Calculated properties

tetragonal FrAmCl3 (I4/mcm)
functional: r²SCAN+rVV10
mean Bader basin volume (Fr): 45.0 Å³
mean Bader basin volume (Am): 22.8 Å³
mean Bader basin volume (Cl): 35.1 Å³

orthorhombic Cs2HgBr4 (Pnma)
functional: r²SCAN+rVV10
electron effective mass: 0.58 m_e

hexagonal La2RhAs2 (P6_3/mmc)
functional: r²SCAN+rVV10
mean interband ε2 from 800 to 2500 nm: 18

tetragonal Eu2MgSi2O7 (P-42_1m)
functional: r²SCAN
gap slope with pressure: -6.5 meV/GPa
calculated gap slope with log volume: 0.62 eV
calculated least direct gap slope with log volume: 0.63 eV
log moment slope with log volume: 0.01
hydrostatic bulk modulus: 95.6 GPa

orthorhombic SnO (Pmn2_1), Li interstitial defect, in the growth limit that most favours this defect
functional: r²SCAN+rVV10 with HSE06 band edges
formation energy with Fermi level at valence band top (charge +1): 0.26 eV
formation energy with Fermi level at valence band top (charge 0): 2.30 eV

rhombohedral Co3NiAlGe3 (R3)
functional: r²SCAN
field gradient Vzz (Ge): -9.20 ×10²¹ V/m²
field gradient's asymmetry (Ge): 0.51
quadrupole coupling size (Ge): 43.6 MHz
highest NQR line (Ge): 7.12 MHz

C15 NpNi2
functional: r²SCAN
permittivity at 633 nm (ε1): -0.22
permittivity at 633 nm (ε2): 27

rhombohedral Rb4Pm3TmS8 (R-3m)
functional: r²SCAN+rVV10
remark: 4f levels left out
calculated band gap: 2.51 eV

triclinic NbSbF10 (P-1)
functional: BSE on r²SCAN
linear dichroism of the F K edge: 3.50 Mb
depth of the F K edge's first peak under the conduction band by the Bethe-Salpeter equation: 4.9 eV

orthorhombic SrSnO3 (Pnma), Sn interstitial
functional: r²SCAN with HSE06 band edges
remark: further charges may be stable
zero phonon line (hole capture at charge +2): 2.01 eV
relaxation energy (hole capture at charge +2): 1.04 eV
emission peak if radiative (hole capture at charge +2): 0.97 eV
emission width at 300 K (hole capture at charge +2): 0.62 eV

La3Pt2Sn4 (C2/m)
functional: r²SCAN
mean interband ε2 from 800 to 2500 nm: 28

monoclinic K3GdV2O8 (P2_1/m)
functional: r²SCAN shifted to the HSE06 gap
onset of direct absorption at 1 per μm: 5.30 eV
calculated onset above band gap: 0.07 eV
onset of direct absorption at 10 per μm: 5.42 eV
direct absorption at 589 nm: 0.00 per μm
efficiency of an ideal solar cell 0.5 μm thick by direct absorption: 0.0 %

orthorhombic Sr2MnZrSe5 (Cmc2_1)
functional: r²SCAN+rVV10
bulk over shear modulus: 1.80
longitudinal sound speed: 3.82 km/s
transverse sound speed: 2.16 km/s
mean sound speed: 2.40 km/s
Debye temperature: 242 K
minimum lattice thermal conductivity: 0.52 W/(m K)

(1 1 1) orthorhombic SrZnGe2 surface (Cmcm)
functional: r²SCAN
surface energy: 0.70 J/m2

CdTiTeO6 (P-31m)
functional: PBEsol
density of states within about 0.4 eV of the Fermi level: 0.410 states/eV per atom
energy relative to the P312 order: 179.8 meV/atom

Mg2ZrO4 (C2/m), holes
functional: r²SCAN+SOC
Seebeck coefficient at 900 K (doping 1e+18 per cm³): 813 μV/K
Seebeck coefficient at 900 K (doping 1e+19 per cm³): 615 μV/K
Seebeck coefficient at 900 K (doping 1e+20 per cm³): 419 μV/K
Seebeck coefficient at 900 K (doping 1e+21 per cm³): 239 μV/K

CuCo2O4 (Imma)
functional: r²SCAN+U
remark: without LO-TO splitting
highest zone-center phonon: 665 cm-1
experiment: CuCo2O4 (alloy, Fd-3m): highest zone-centre phonon = 681 cm⁻¹ (Raman at room temperature)

cubic scandium monoselenide (100) grown on trigonal CaCd2As2(0001)
functional: r²SCAN+rVV10
shortest distance across: 2.82 Å
interface dipole: -0.32 eV

hexagonal Ti6CoSe2 (P-62m)
functional: MACE-MPA-0 (machine-learned potential)
remark: without LO-TO splitting
highest zone-center phonon: 245 cm-1

A15 V3Pd
functional: r²SCAN
permittivity at 633 nm (ε1): -11
permittivity at 633 nm (ε2): 36

tetragonal MgMn4Ge3 (P4mm)
functional: r²SCAN
density: 5.75 g/cm³
energy above competing phases: 65 meV/atom
cohesive energy: 3.45 eV/atom
states at Fermi level: 0.37 per eV per atom

cubic Zr4Bi3 (I-43d)
functional: r²SCAN
states at the Fermi level per eV per atom of its element (Zr 4d): 1.09
states at the Fermi level per eV per atom of its element (Bi 6s): 0.019
states at the Fermi level per eV per atom of its element (Bi 6p): 0.15

C2H8Hg3NSb3Se8 (Aem2)
functional: r²SCAN+rVV10 shifted to the HSE06 gap
calculated onset above band gap: 0.03 eV
onset of direct absorption at 10 per μm: 2.70 eV
direct absorption at 589 nm: 0.00 per μm
efficiency of an ideal solar cell 0.5 μm thick by direct absorption: 12.6 %

Au(AsF6)2 (P-1)
functional: r²SCAN+rVV10
elastic constant (C24): 3.3 GPa
elastic constant (C25): -1.2 GPa
elastic constant (C26): 1.5 GPa
elastic constant (C34): 5.1 GPa
elastic constant (C35): -2.7 GPa
elastic constant (C36): -4.0 GPa

(4 0 -1) monoclinic Nb2VSe4 surface (C2/m), top layer Se, then Se, V and Nb and, on the other side, top layer Se, then Nb, Se and Nb
functional: r²SCAN
mean surface energy: 0.88 J/m²
mean tensile surface stress averaged over directions: 0.7 N/m

HfTiSi4 (Amm2), (102) surface
functional: r²SCAN
surface energy: 1.52 J/m2

trigonal Ta4Au2CN (P-3m1)
functional: r²SCAN
remark: metallic, and in good metals electrons carry most of the heat
bulk over shear modulus: 2.49
longitudinal sound speed: 4.73 km/s
transverse sound speed: 2.42 km/s
mean sound speed: 2.71 km/s
Debye temperature: 330 K
minimum lattice thermal conductivity: 0.89 W/(m K)

amorphous In61Si28Sn11 oxide
functional: r²SCAN+rVV10
remark: a learned potential made the glass
harmonic heat capacity (100 K): 0.179 J/(g K)
harmonic heat capacity (150 K): 0.261 J/(g K)
harmonic heat capacity (200 K): 0.326 J/(g K)
harmonic heat capacity (250 K): 0.375 J/(g K)
harmonic heat capacity (300 K): 0.413 J/(g K)
harmonic heat capacity (400 K): 0.464 J/(g K)

orthorhombic Ba4NiBiO8 (Cmmm), uniaxial strain ∥ [001]: +4.5%
functional: MACE-MPA-0 (machine-learned potential)
energy relative to the unstrained cell: 9.739 meV/atom
uniaxial stress, positive in tension: 3.906 GPa

orthorhombic Sc4AsSe2 (Cmcm)
functional: r²SCAN
nearest neighbours (Sc–Se): 2.59 Å
nearest neighbours (Sc–As): 2.69 Å

A15 Zr3Sn
functional: r²SCAN
magnetic moment: 0.25 μB/atom

kiddcreekite Cu6SnWS8, Sn on the W site, in the growth limit that most favours this defect
functional: r²SCAN with HSE06 band edges
formation energy with Fermi level at valence band top (charge -2): 4.95 eV